compound & functional & lowest optical phonon at the zone centre (negative if imaginary) [cm⁻¹] & mean linear thermal expansion coefficient at 300 K [10⁻⁶/K] & thermal expansion coefficient across the c axis at 300 K [10⁻⁶/K] & thermal expansion coefficient along the c axis at 300 K [10⁻⁶/K] & mean Grüneisen parameter at 300 K & heat capacity at constant pressure at 300 K [J/(mol K)] & expt. \\
\hline
hexagonal close-packed rhodium (Rh) & DFT (PBEsol) & 158.3 & 7.671 & 7.376 & 8.261 & 2.259 & 24.97 & Rh (Fm-3m): linear thermal expansion coefficient = 8.4 10⁻⁶/K (293 K, selected literature value); Rh (close-packed, Fm-3m): Grüneisen parameter = 2.3; Rh (fcc, Fm-3m): linear thermal expansion coefficient = 8.3 10⁻⁶/K (293 to 373 K), linear thermal expansion coefficient = 8.5 10⁻⁶/K (293 to 373 K); Rh (phase not stated): heat capacity = 25 J/(mol K) (273 to 373 K, mean over range) \\